First-principles data

compound  space group  system  functional  remark  result  lab value
ZrSnS2Se2  P3m1  +2.4% biaxial strain in the (0001) plane  r²SCAN+D3(BJ)  -  unit cell dimension a 3.824 angstrom; length of lattice vector c 11.90 angstrom; ρ_calc 4.760 g/cc; average nearest-neighbour interatomic distance 2.638 angstrom; shortest S nearest-neighbour distance 2.584 angstrom; longest S–X distance (X = first-shell neighbor) 2.622 angstrom  -
tetragonal HfAlC2  P4/mmm  -  DFT (PBEsol)  -  unit cell dimension a 3.184 angstrom; length of lattice vector c 4.435 angstrom; ρ_calc 8.473 g/cc; average nearest-neighbour interatomic distance 2.218 angstrom  -
tetragonal Pt6ZnSb  P4/mmm  -2.4% biaxial strain in the (001) plane  DFT (r2SCAN)  -  unit cell dimension a 3.873 angstrom; length of lattice vector c 8.205 angstrom; ρ_calc 18.32 g/cc; average nearest-neighbour interatomic distance 2.738 angstrom; shortest Zn nearest-neighbour distance 2.738 angstrom; longest Zn–X distance (X = first-shell neighbor) 2.758 angstrom  -
wurtzite GaP  -  -  DFT (r2SCAN)  -  unit cell dimension a 3.842 angstrom; length of lattice vector c 6.337 angstrom  GaP (P63mc): a = 3.839, c = 6.34 Å (nanostructure, powder X-ray diffraction)
NaCl-type GaN  -  Ga-site Eu, 1 in 27  DFT (PBEsol)  -  unit cell dimension a 4.257 angstrom; average distance from the dopant site to its 6 nearest neighbors 2.289 angstrom; relative change in volume per atom 2.668 %  -
Co2B  I4/mcm  V substituting for Co, 6.25% V  DFT (r2SCAN)  -  unit cell dimension a 4.971 angstrom; length of lattice vector c 4.218 angstrom; average distance from the dopant site to its 15 nearest neighbors 2.473 angstrom; relative change in volume per atom 1.028 %  -
clathrate-I Ba4Au3Ge20  -  -  PBE0  -  unit cell dimension a 10.839 angstrom  a = 10.797 Å (clathrate type I, 298 K)
Co2Fe3  C2/m  +2.4% biaxial strain in the (001) plane  DFT (r2SCAN)  -  unit cell dimension a 11.97 angstrom; b lattice parameter 4.103 angstrom; length of lattice vector c 2.435 angstrom; ρ_calc 8.015 g/cc; average nearest-neighbour interatomic distance 2.435 angstrom; shortest Fe nearest-neighbour distance 2.435 angstrom  -
tetragonal Ta4Re  I4/m  -  DFT (r2SCAN)  -  unit cell dimension a 7.360 angstrom; length of lattice vector c 3.194 angstrom; ρ_calc 17.46 g/cc; average nearest-neighbour interatomic distance 2.763 angstrom; shortest Ta nearest-neighbour distance 2.763 angstrom; longest Ta–X distance (X = first-shell neighbor) 3.367 angstrom  -
TaN2F4  P-1  +3% uniaxial strain along [001]  rVV10  -  unit cell dimension a 3.438 angstrom; b lattice parameter 4.582 angstrom; length of lattice vector c 7.656 angstrom; ρ_calc 3.945 g/cc; average nearest-neighbour interatomic distance 1.727 angstrom; shortest N nearest-neighbour distance 1.104 angstrom  -
rhombohedral ScCl3  R-3  -  revTPSS  it relaxed far from the starting structure  unit cell dimension a 6.457 angstrom; length of lattice vector c 22.094 angstrom  a = 6.384, c = 17.78 Å (BiI3 type)
tetragonal Ca2Pt7ZnP3  I-4m2  -  DFT (r2SCAN)  -  unit cell dimension a 4.018 angstrom; length of lattice vector c 26.82 angstrom  -
In6Se3S5  R3m  Pb substituting for In (next to 4 S), 1 in 12  DFT (r2SCAN)  -  unit cell dimension a 7.976 angstrom; length of lattice vector c 19.70 angstrom; average distance from the dopant site to its 4 nearest neighbors 2.804 angstrom; relative change in volume per atom 1.409 %  -
trigonal ordered Cd0.75Zn0.25S0.75Se0.25  P3m1  -  DFT (r2SCAN)  -  unit cell dimension a 4.103 angstrom; length of lattice vector c 13.56 angstrom; ρ_calc 4.854 g/cc; average nearest-neighbour interatomic distance 2.482 angstrom  -
rhombohedral LiCa3OsO6  R-3c  -  MS2  -  unit cell dimension a 9.233 angstrom; length of lattice vector c 10.731 angstrom  a = 9.274, c = 10.78 Å (290 K, diffraction)
orthorhombic Zr3PbC  Cmcm  -0.8% biaxial strain in the (010) plane  DFT (r2SCAN)  -  unit cell dimension a 3.427 angstrom; b lattice parameter 12.49 angstrom; length of lattice vector c 9.107 angstrom; ρ_calc 8.398 g/cc; average nearest-neighbour interatomic distance 2.455 angstrom; shortest C nearest-neighbour distance 2.292 angstrom  -
triclinic Ge2SbSe3  P-1  Ge-site Al (3-fold site), 1 in 12  rVV10  -  unit cell dimension a 3.788 angstrom; b lattice parameter 8.185 angstrom; length of lattice vector c 10.60 angstrom; average distance from the dopant site to its 3 nearest neighbors 2.481 angstrom; relative change in volume per atom 0.058 %  -
monoclinic ScTi5N6  C2/m  -  DFT (r2SCAN)  -  unit cell dimension a 5.242 angstrom; b lattice parameter 9.076 angstrom; length of lattice vector c 5.242 angstrom; ρ_calc 5.203 g/cc; average nearest-neighbour interatomic distance 2.116 angstrom; conventional unit cell angle β 109.5 deg  -
tetragonal MgTaCo2  P4/mmm  +1.6% biaxial strain in the (001) plane  DFT (r2SCAN)  -  unit cell dimension a 3.088 angstrom; length of lattice vector c 6.143 angstrom; ρ_calc 9.159 g/cc; average nearest-neighbour interatomic distance 2.627 angstrom; shortest Mg nearest-neighbour distance 2.764 angstrom; lattice strain Δd/d0 of the (001) planes -0.915 %  -
monoclinic CoRhAs2  P21/m  -  DFT (r2SCAN)  -  unit cell dimension a 5.473 angstrom; b lattice parameter 3.531 angstrom; length of lattice vector c 5.950 angstrom; ρ_calc 9.002 g/cc; average nearest-neighbour interatomic distance 2.347 angstrom; conventional unit cell angle β 90.23 deg  -
trigonal VSTe  P3m1  -  r²SCAN+rVV10  -  unit cell dimension a 3.473 angstrom; length of lattice vector c 12.96 angstrom; ρ_calc 5.165 g/cc; average nearest-neighbour interatomic distance 2.483 angstrom  -
orthorhombic ZrSe3  Cmcm  -1% biaxial strain in the (010) plane  r²SCAN+D3(BJ)  -  unit cell dimension a 5.372 angstrom; b lattice parameter 19.18 angstrom; length of lattice vector c 3.722 angstrom; ρ_calc 5.683 g/cc; average nearest-neighbour interatomic distance 2.539 angstrom; shortest Zr nearest-neighbour distance 2.728 angstrom  -
orthorhombic Ti3Ta2NbGe4  Amm2  -2% biaxial strain in the (001) plane  DFT (r2SCAN)  -  unit cell dimension a 3.427 angstrom; b lattice parameter 9.394 angstrom; length of lattice vector c 9.794 angstrom; ρ_calc 9.363 g/cc; average nearest-neighbour interatomic distance 2.555 angstrom; shortest Nb nearest-neighbour distance 2.620 angstrom  -
hexagonal ZrWN2  P-6m2  Zr-site Hf, 1 in 8  DFT (r2SCAN)  -  unit cell dimension a 3.656 angstrom; length of lattice vector c 4.414 angstrom; average distance from the dopant site to its 5 nearest neighbors 2.114 angstrom; relative change in volume per atom -0.217 %  -
tetragonal Co3Ni4Al7  P4mm  -  DFT (r2SCAN)  -  unit cell dimension a 2.827 angstrom; length of lattice vector c 20.16 angstrom  -
rhombohedral Sr2Pt3Sn  R-3m  Sr-site K, 1 in 8  DFT (r2SCAN)  -  unit cell dimension a 5.807 angstrom; length of lattice vector c 13.19 angstrom; average distance from the dopant site to its 16 nearest neighbors 3.372 angstrom; relative change in volume per atom -0.030 %  -
Co4Al3Si  R3  -  DFT (r2SCAN)  -  unit cell dimension a 6.413 angstrom; length of lattice vector c 7.699 angstrom; ρ_calc 6.264 g/cc; average nearest-neighbour interatomic distance 2.313 angstrom; shortest Al nearest-neighbour distance 2.353 angstrom; longest Al–X distance (X = first-shell neighbor) 2.815 angstrom  -
HfSnS4  Pmc21  -  HSE06+D3  -  unit cell dimension a 3.622 angstrom; b lattice parameter 6.352 angstrom; length of lattice vector c 12.20 angstrom; ρ_calc 5.034 g/cc; average nearest-neighbour interatomic distance 2.533 angstrom; average interlayer distance d 6.101 angstrom  -
orthorhombic IrB2  Pmmn  at 5 GPa  DFT (r2SCAN)  -  unit cell dimension a 3.127 angstrom; b lattice parameter 4.510 angstrom; length of lattice vector c 4.006 angstrom; ρ_calc 12.57 g/cc; average nearest-neighbour interatomic distance 1.916 angstrom; shortest Ir nearest-neighbour distance 2.146 angstrom  -
triclinic C9H5N  P-1  -  r²SCAN+D3(BJ)  -  unit cell dimension a 3.759 angstrom; b lattice parameter 8.788 angstrom; length of lattice vector c 10.18 angstrom; ρ_calc 1.299 g/cc; average nearest-neighbour interatomic distance 1.148 angstrom; shortest H nearest-neighbour distance 1.081 angstrom  -
monoclinic ordered YCu2Sn0.5Ge1.5  P2  -  DFT (r2SCAN)  -  unit cell dimension a 5.822 angstrom; b lattice parameter 10.37 angstrom; length of lattice vector c 9.214 angstrom  -
pyrite-type SiP2  Pa-3  -  DFT (PBE)  -  unit cell dimension a 5.743 angstrom  a = 5.705 Å (pyrite)